Calculated properties

With PBEsol, we obtain for CsRbLi2Te2 (space group P4mm, tetragonal) a lattice parameter a of 4.940 Å, a c of 8.068 Å, a crystal density of 4.111 g/cm^3 and an average nearest-neighbor distance ⟨dNN⟩ of 3.130 Å.
When AgI (P63mc) is measured, a = 4.593 Å (β, wurtzite, 298 K). With r²SCAN, we obtain for wurtzite AgI a lattice parameter a of 4.661 Å and a c of 7.609 Å.
With r²SCAN, we obtain for BaSbAs2 (space group C2/m, monoclinic) a lattice parameter a of 10.39 Å, a cell length b of 8.052 Å and a c of 6.294 Å.
As measured, NiSi (Pmmn) has a = 3.027 Å (powder XRD, on the paper's own axes). As measured, NiSi (B31 (MnP type), Pnma) has a density of 5.86 g/cm³. Calculations on NiSi (space group Pmmn, orthorhombic) with r²SCAN yield a lattice parameter a of 2.969 Å, a cell length b of 3.265 Å, a c of 4.668 Å, a crystal density of 6.367 g/cm^3 and an average nearest-neighbor distance ⟨dNN⟩ of 2.333 Å.
In the lab, SiO2 (Fd-3m) shows a = 7.12 Å (high cristobalite, high-temperature form) and a density of 2.2 g/cm³ (β-cristobalite (high), high-temperature phase). With r²SCAN, we obtain for ideal beta-cristobalite SiO2 a lattice parameter a of 7.403 Å, a crystal density of 1.968 g/cm^3 and an average nearest-neighbor distance ⟨dNN⟩ of 1.603 Å.
Calculations on ZnMoO4 (space group P-1, triclinic) with PBE yield a lattice parameter a of 7.065 Å, a cell length b of 8.497 Å, a c of 10.004 Å, an angle between the b and c axes of 99.02 deg, a beta of 106.27 deg and a unit-cell parameter γ of 102.16 deg.
Measurements on C (R-3m) find a = 2.456, c = 10.044 Å (rhombohedral graphite). Measurements on C (graphite, P63/mmc) find a density of 2.22 g/cm³ (true density). With r2SCAN+rVV10, we obtain for rhombohedral graphite (C) (space group R-3m) a lattice parameter a of 2.455 Å, a c of 10.03 Å, a crystal density of 2.285 g/cm^3, an average nearest-neighbor distance ⟨dNN⟩ of 1.418 Å, a minimum first-shell coordination distance d_min of C of 1.418 Å and a distance from carbon to the furthest atom in its first coordination sphere of 1.418 Å.
Calculations on Co3CuAl4 (space group P2/m, monoclinic) (uniaxial [001] strain of +2.4%) with r²SCAN yield a lattice parameter a of 4.071 Å, a cell length b of 2.773 Å, a c of 8.617 Å, a crystal density of 6.016 g/cm^3, an average nearest-neighbor distance ⟨dNN⟩ of 2.445 Å and a minimum first-shell coordination distance d_min of Co of 2.417 Å.